Calculated properties

Formula, Space group, System, Functional, Result, experiment
VCu2NaO4, I-42m, -, r2SCAN meta-GGA, density 4.56 g/cm³; energy above competing phases 66 meV/atom; cohesive energy 4.80 eV/atom, -
RbCuBr2, P42/m, -, r2SCAN+rVV10, density 3.39 g/cm³; energy above competing phases 43 meV/atom; cohesive energy 3.11 eV/atom, -
InI2F, I4/m, -, r2SCAN+rVV10, density 3.66 g/cm³; energy above competing phases 145 meV/atom; cohesive energy 2.82 eV/atom, -
TiLaGe3, P63/mmc, -, r2SCAN meta-GGA, density 6.58 g/cm³; energy above competing phases -57 meV/atom; cohesive energy 4.83 eV/atom; states at Fermi level 0.25 per eV per atom, -
InV2Nb, Fm-3m, -, r2SCAN meta-GGA, density 7.59 g/cm³; energy above competing phases -67 meV/atom; cohesive energy 4.69 eV/atom, -
rock-salt CdTe, Fm-3m, -, GGA-PBEsol, density 7.354 g/cm³; mean distance to the nearest neighbour 3.003 Å; lattice constant a 6.007 Å; mean distance from the Cd site to its 6 nearest neighbours 3.004 Å, CdTe (F-43m): density = 5.9 g/cm³ (298 K)
ZnAuHf, P63/mmc, -, r2SCAN meta-GGA, density 13.64 g/cm³; cohesive energy 4.16 eV/atom; states at Fermi level 0.39 per eV per atom, -
In2Mg3N4, P-3m1, -, r2SCAN meta-GGA, density 5.04 g/cm³; energy above competing phases 71 meV/atom; cohesive energy 3.72 eV/atom, -
Be4NaP3, R-3m, -, GGA-PBE, density 2.18 g/cm³; energy above competing phases 2 meV/atom; cohesive energy 3.66 eV/atom, -
chalcopyrite GaAgSe2, I-42d, -, GGA-PBEsol, density 5.730 g/cm³; mean distance to the nearest neighbour 2.470 Å; lattice constant a 5.918 Å; lattice constant c 11.11 Å; mean distance from the Ag site to its 4 nearest neighbours 2.601 Å, "density = 5.84 g/cm³ (chalcopyrite, X-ray), a = 5.988, c = 10.88 Å"
KCr5S8, C2/m, -, GGA-PBE, density 3.62 g/cm³; energy above competing phases -14 meV/atom; cohesive energy 4.11 eV/atom, -
PbGeO3, R-3, -, r2SCAN meta-GGA, density 5.33 g/cm³; energy above competing phases 53 meV/atom; cohesive energy 4.64 eV/atom, PbGeO3 (phase not stated): density = 6.54 g/cm³ (single crystal)
Be3Cr2Mg, P63/mmc, -, r2SCAN meta-GGA, density 3.64 g/cm³; cohesive energy 3.26 eV/atom; states at Fermi level 0.029 per eV per atom, -
HgMnSrP2, P21/m, -, r2SCAN meta-GGA, density 5.97 g/cm³; cohesive energy 3.18 eV/atom, -
Cu3Au-type Ir3Hf, -, biaxially strained by -1.2% in the (001) plane, GGA-PBEsol, density 21.00 g/cm³; mean distance to the nearest neighbour 2.741 Å; shortest distance from Ir to its first shell of neighbours 2.741 Å; longest distance from Ir to its first shell of neighbours 2.776 Å; strain normal to the (001) plane 1.280 %, -
La2OC2N4, C2/c, -, r2SCAN+rVV10, density 5.03 g/cm³; energy above competing phases 52 meV/atom; cohesive energy 6.57 eV/atom, -
AlFeNd2O6, P21/c, -, r2SCAN+U, density 6.84 g/cm³; energy above competing phases 21 meV/atom, -
Ru3Al, Fm-3m, -, GGA-PBEsol, density 10.08 g/cm³; mean distance to the nearest neighbour 2.604 Å; lattice constant a 6.014 Å; mean distance from the Ru site to its 8 nearest neighbours 2.604 Å, -
O'3-MnNaO2, -, -, r2SCAN+U, density 4.23 g/cm³; energy above competing phases -65 meV/atom, "MnNaO2 (β, Pmmn): density = 4.2 g/cm³"
KBO2, R-3c, -, r2SCAN+rVV10, density 2.47 g/cm³; energy above competing phases -44 meV/atom; cohesive energy 5.73 eV/atom, density = 2.3 g/cm³ (298 K)
MnF3, R-3c, -, r2SCAN meta-GGA, density 3.41 g/cm³; energy above competing phases -83 meV/atom; cohesive energy 4.31 eV/atom; states at Fermi level 0.14 per eV per atom, "MnF3 (C2/c): cohesive energy = 4.12 eV per atom (heats of formation); MnF3 (triclinic, distorted rhombohedral, P-1): density = 3.66 g/cm³ (powder, X-ray diffraction)"
BiPt2Te3, P3m1, -, optB86b-vdW, density 10.65 g/cm³; energy above competing phases -2 meV/atom; states at Fermi level 0.30 per eV per atom, -
Fe2NaO4, P-1, -, r2SCAN+U+rVV10, density 4.01 g/cm³; energy above competing phases 72 meV/atom, -
Be3OsB, Cm, -, GGA-PBE, density 8.19 g/cm³; energy above competing phases 237 meV/atom; cohesive energy 5.18 eV/atom; states at Fermi level 0.29 per eV per atom, -
RhCs2S2, Ibam, -, r2SCAN+rVV10, density 4.66 g/cm³; cohesive energy 3.55 eV/atom; states at Fermi level 0.273 per eV per atom, -
Mo3Li4O11, C2, -, r2SCAN meta-GGA, density 3.00 g/cm³; energy above competing phases 46 meV/atom; cohesive energy 5.25 eV/atom, -
Ca3CN, C2/m, -, r2SCAN+rVV10, density 2.13 g/cm³; energy above competing phases 98 meV/atom; cohesive energy 4.39 eV/atom, -
TlYSe2, R-3m, -, r2SCAN+rVV10, density 6.56 g/cm³; cohesive energy 4.63 eV/atom, TlYSe2 (monoclinic): density = 6.34 g/cm³ (X-ray)
ReCu3Ba4O12, R-3m, -, r2SCAN meta-GGA, density 6.95 g/cm³; energy above competing phases 52 meV/atom; cohesive energy 5.02 eV/atom, -
LiH2SeI, Pmma, -, r2SCAN+rVV10, density 3.44 g/cm³; energy above competing phases 22 meV/atom; cohesive energy 2.62 eV/atom, -
CePO4, I-42m, -, r2SCAN+U, density 4.86 g/cm³; energy above competing phases 58 meV/atom, "CePO4 (monazite, P21/c): density = 5.2 g/cm³"
Sn4Ti3Ge2F24, C2, -, rev-vdW-DF2, density 4.07 g/cm³; energy above competing phases 0 meV/atom, -